Simulation summary

| Formula | Symmetry | Case | expt. | Method | Coefficient of the T-linear term in the electronic heat capacity [mJ/(mol K²)] |
|---|---|---|---|---|---|
| CuZn3S4 | P-43m, No. 215 | +2% uniaxial strain parallel to [111] | - | PBEsol+DMFT | 7.704 |
| RhLaSiP | P4/nmm, No. 129 | - | - | PBEsol+DMFT | 3.932 |
| C14 Cr2Ti | P63/mmc, No. 194 | ε_biax = -1% in the (0001) plane | - | PBEsol+DMFT | 5.043 |
| niobium dioxide (NbO2) | R3m, No. 160 | - | - | PBEsol+DMFT | 15.474 |
| AlCoRuZr | F-43m, No. 216 | - | - | PBEsol+DMFT | 1.328 |
| MnTa3 | Cmmm, No. 65 | with the lattice vectors of W3Mn | - | PBEsol+DMFT | 10.024 |
| VHfS2Se2 | C2/m, No. 12 | nanosheet, 2-layer | - | PBEsol+DMFT | 27.564 |
| AlCo4Ti5 | P4/mmm, No. 123 | - | - | PBEsol+DMFT | 53.47 |
| AuPdRuV | Pmmm, No. 47 | - | - | PBEsol+DMFT | 16.404 |
| vanadium ditelluride (VTe2) | P-3m1, No. 164 | - | - | PBEsol+DMFT | 21.915 |
| Co6Ta2B | Fm-3m, No. 225 | (111) surface plane, 12.7 Å thick | - | PBEsol+DMFT | 44.847 |
| Ga2CoRh4Mg | P4/mmm, No. 123 | sheared by +1.2% between the [001] and [110] axes | - | PBEsol+DMFT | 4.096 |
| TiErGe | P4/nmm, No. 129 | (001) surface plane, 7.6 Å thick | - | PBEsol+DMFT | 7.383 |
| Li2MgNi3H9 | P-3m1 | - | - | PBEsol+DMFT | 5.23 |
| InPdPtSc | F-43m, No. 216 | - | - | PBEsol+DMFT | 4.372 |
| RhNb3 | Fm-3m, No. 225 | - | - | PBEsol+DMFT | 7.492 |
| Ru3Zr3Si2Ge | P-6, No. 174 | - | - | PBEsol+DMFT | 10.584 |
| CuLaO3 | R-3c, No. 167 | ε_biax = -1% in the (0001) plane | - | PBEsol+DMFT | 3.590 |
| Al3AgCo2 | P4/mmm, No. 123 | - | - | PBEsol+DMFT | 10.560 |
| FeMn3B3C | Pm, No. 6 | - | - | PBEsol+DMFT | 55.632 |
| ruthenium sesquisilicide (Ru2Si3) | I4/mmm, No. 139 | with the lattice vectors of Ru2Al3 | - | PBEsol+DMFT | 14.085 |
| Pt3NiTe8 | R-3m | - | - | PBEsol+DMFT | 11.59 |
| PtCo3Rh | R3m, No. 160 | (11-20) surface plane, 3.9 Å thick | - | PBEsol+DMFT | 152.85 |
| Ni3Rh5 | Cmmm, No. 65 | - | - | PBEsol+DMFT | 66.736 |
| Co2IrRu2 | Cm, No. 8 | - | - | PBEsol+DMFT | 28.455 |
| infinite-layer CuCaO2 | - | - | - | PBEsol+DMFT | 3.872 |
| PdNi5 | R32, No. 155 | - | - | PBEsol+DMFT | 180.60 |
| HgFe4Ta | F-43m, No. 216 | with the lattice vectors of TaFe4Zn | - | PBEsol+DMFT | 61.62 |
| GaTiO3 | R-3, No. 148 | - | - | PBEsol+DMFT | 21.305 |
| Ni7Ta | C2/m, No. 12 | - | - | PBEsol+DMFT | 35.040 |
| pyrite-type PdS2 | Pa-3 | at 4 GPa | - | PBEsol+DMFT | 4.332 |
| LuCoGa5 | P4/mmm | - | Sommerfeld coefficient = 5.999 mJ/(mol K²) (roughly, on a single crystal) | PBEsol+DMFT | 4.501 |